First-principles data

Crystal, Symmetry, System, observed, Theory, Remark, Calculated energy gap [eV]
MgGa₂Se₃Te, P1, "P1 configuration, 50% heteroatomic pairs", -, GLLB-SC, -, 2.93
In₃Se₄, Fd3̄m, -, "In3Se4 (phase not stated): optical gap 0.55 eV (approximate, self-doped n-type)", r2SCAN+rVV10, -, 0.00
Mn13Si2I24, P-3, -, -, r2SCAN+U+rVV10, -, 1.35
Sr₂SmCu₂GaO₇, Ima2, -, -, DFT-HSE06, 4f levels left out, 2.73
Li2Mg7Zn3O11, P4/mmm, -, -, DFT-r2SCAN, -, 1.41
Na₂TiTeO₆, R3, -, -, GW (G₀W₀@HSE06), -, 5.57
Nb₃WC₂N₂, P3m1, -, -, DFT-HSE06, -, 0.00
NbAuLi, Cmme, -, -, r2SCAN+SOC, -, 0.00
MgCd₂ZnTe₄, P3m1, -, -, DFT-r2SCAN, -, 1.49
Pt₈CuAg, P4/m, -, -, DFT-HSE06, -, 0.00
rutile GeO₂, P4₂/mnm, -2% [110] uniaxial strain, "unstrained GeO2 (rutile, P42/mnm): band gap 4.68 eV (10 K, optical absorption)", B3LYP, -, 4.10
C5P4, R3c, at 1.5 GPa, -, HSE06+D3(BJ), -, 2.90